C₁₆H₁₇NO₃ (space group P1̄) | r²SCAN+rVV10 | electrons per atom (filled shells, N 2p) 3.8 | band centre from the valence band top (filled shells, N 2p) -4.98 eV
Zr₂NiAs₂ (space group P6₃/mmc) | r²SCAN + SOC (remark: The undoped crystal's own electrons and holes change the coefficient by 10 μV/K or more up to 10²¹ per cm³ at 300 K, up to 10²¹ at 600 K and up to 10²¹ at 900 K, and the second set's often at heavier doping and lower temperature too. Those values, of which some even have their sign reversed, hang on the overlap, and on giving electrons and holes the same relaxation time. r2SCAN can close a real gap. HSE06 gives these bands no gap) | undoped conductivity over relaxation time (300 K) 100 ×10¹⁸ per Ω m s | undoped conductivity over relaxation time (600 K) 110 ×10¹⁸ per Ω m s | undoped conductivity over relaxation time (900 K) 110 ×10¹⁸ per Ω m s
Sc3Hf2Ga3 (space group P63/mcm) | r2SCAN | density 7.11 g/cm³ | energy above competing phases 39 meV/atom | cohesive energy 4.70 eV/atom | states at Fermi level 0.87 per eV per atom
CaAg₈Zn₂ (space group C2/m) | r2SCAN | theoretical band gap 0.00 eV
Ag₃Zn₄ (space group Immm) | r2SCAN | nearest neighbours (Zn–Zn) 2.68 Å | nearest neighbours (Ag–Zn) 2.73 Å
CoNiZn₄ (space group Cmmm) | r2SCAN | plasma frequency 3.94 eV | rms Fermi velocity 4.54 ×10⁵ m/s | resistivity times mean free path 15.9 ×10⁻¹⁶ Ω m² | lowest plasma frequency 2.85 eV | highest plasma frequency 4.56 eV | resistivity times mean free path along best axis 12.6 ×10⁻¹⁶ Ω m²
Sr₂PdCu (space group R3m) | r²SCAN+rVV10 | shear modulus 11.3 GPa | Young's modulus 29.7 GPa | Poisson ratio 0.32 | density 4.53 g/cm³ | hydrostatic bulk modulus 25.2 GPa | universal anisotropy index 2.2
LaScPd2Bi2 (space group R3m) | PBEsol | volume 24.4 Å³ per atom
alpha-cristobalite GeO2 (space group P41212), +1.5% uniaxial strain along [100] | r2SCAN | lowest optical phonon at the zone centre (negative if imaginary) 70.10 cm⁻¹ | mean electronic relative permittivity 2.757 | long-wavelength refractive index (mean over directions) 1.661 [lab value: unstrained GeO2 (P42/mnm): electronic permittivity = 4.4 (along c); unstrained GeO2 (quartz, P3121): refractive index = 1.735]
MnHfO₃ (space group R3̄) | HSE06 | theoretical least direct gap 4.96 eV
La2NiPdN (space group P4/mmm) | r2SCAN | interband ε2 (3 eV) 8.9 | interband ε2 (5 eV) 6.6
Ni₃O₄ (space group Cmmm) | r²SCAN+U | electron density of states mass 0.86 m_e | effective density of conduction states at 300 K 2e+19 per cm³ | distance to the next conduction band of its spin 0.44 eV | hole mass 2.0 m_e | hole density of states mass 6.7 m_e | effective density of valence states at 300 K 4.3e+20 per cm³
C₂₀H₁₇N₃O₃ (space group P1), at p = 1.5 GPa | r²SCAN+D3(BJ) | theoretical band gap 3.20 eV
C14 TiMn₂ | BEEF-vdW | lattice constant a 4.741 Å | lattice constant c 7.857 Å [lab value: a = 4.831, c = 7.939 Å (MgZn2 type, X-ray diffraction)]
PtGe₂(010) on top of orthorhombic CsPbBr₃(010) | r²SCAN+rVV10 | shortest distance across 2.57 Å | interface dipole -0.28 eV
Ba2Ca2BiSbO (space group I4mm), at 300 K | r²SCAN+rVV10 | median speed (heat carriers along the worst direction) 1.5 km/s | median lifetime (heat carriers along the worst direction) 28 ps
calcium gallium sulfide (space group Fddd), calcium antisite on the gallium site, 32h position, fractional coordinates 0.09, 0.3, 0.25 | HSE06 (remark: further charges may be stable) | transition level above valence band (0/-1) 0.75 eV | transition level below conduction band (0/-1) 3.20 eV
lutetium aluminium garnet (space group Ia3̄d) | r2SCAN | bulk modulus 194 GPa [lab value: bulk modulus = 189 GPa (single crystal, from single-crystal elastic constants)]
NaMoSi₂O₆ (space group P1̄) | r2SCAN | shear modulus 71 GPa | Young's modulus 180 GPa
Al₂SnTe(110) surface (space group I4̄2d), Al₂SnTe termination above Al₂SnTe | r²SCAN+rVV10 | outer atoms move out from slab middle (Sn) 0.51 Å | outer atoms move out from slab middle (Te) 0.05 Å
Ta2Fe3Al (space group P4/mmm) | OFR2 | density of states within about 0.2 eV of the Fermi level 0.606 states/eV per atom | spin polarisation near the Fermi level 70.17 % | largest spin moment on one atom 1.207 μB
MgHg₃S₂Te₂ (space group R3m), -1% biaxial strain parallel to (0001) | PBEsol | volume 29.1 Å³ per atom
Pd2CuGe (space group Cmcm) | r2SCAN | permittivity at 633 nm (ε1) -3.6 | permittivity at 633 nm (ε2) 16
Ca₃PbF₈ (space group Pm3̄m), -0.8% biaxial strain parallel to (001) | r2SCAN | lowest optical phonon at the zone centre (negative if imaginary) 107.3 cm⁻¹ | mean electronic relative permittivity 2.462 | long-wavelength refractive index (mean over directions) 1.569 | birefringence (extraordinary less ordinary index) 0.005
MnB2O4 (space group P21/c) | HSE06 | theoretical band gap 6.04 eV
As₂Se₂S (space group R3m) | r²SCAN + SOC | r2SCAN gap with the coupling 0.71 eV [lab value: As2Se2S (amorphous): optical gap = 1.62 eV (298 K, photon energy where absorption coefficient is about 8 cm-1, optical transmission)]
SrCuCoF6 (space group C2) | r²SCAN+U | shear modulus 22.6 GPa | Young's modulus 61.0 GPa | Poisson ratio 0.35 | density 4.20 g/cm³ | hydrostatic bulk modulus 68.6 GPa | universal anisotropy index 2.0
Sc2Co5SnSi2 (space group P4/mbm) | r2SCAN | formation energy -0.42 eV per atom
Ag₃SbO₄ (space group P4₁22) | r2SCAN | formation energy -0.77 eV per atom
CaLaCuSeS₂ (space group Cmcm) | r2SCAN | electronic permittivity 6.23 | ionic permittivity 8.45 | refractive index 2.50 | birefringence 0.188 | reflectance below the gap 0.183 | electronic polarisability 21.8 Å³ per formula unit
TaVTi₄Ga₂ (space group I4/mmm) | PBEsol | volume 15.4 Å³ per atom
NH4V(NH3)O(PO4) (space group P21), (001) surface, ending in H over H, N and H | r²SCAN+U+rVV10 | mean surface energy 0.38 J/m² | mean tensile surface stress averaged over directions -0.3 N/m